When DyVO4 (I41/amd) is measured, a = 7.135, c = 6.288 Å (diffraction). According to optB88-vdW, dysprosium orthovanadate (I4_1/amd) has an a of 7.153 Å and a c of 6.304 Å.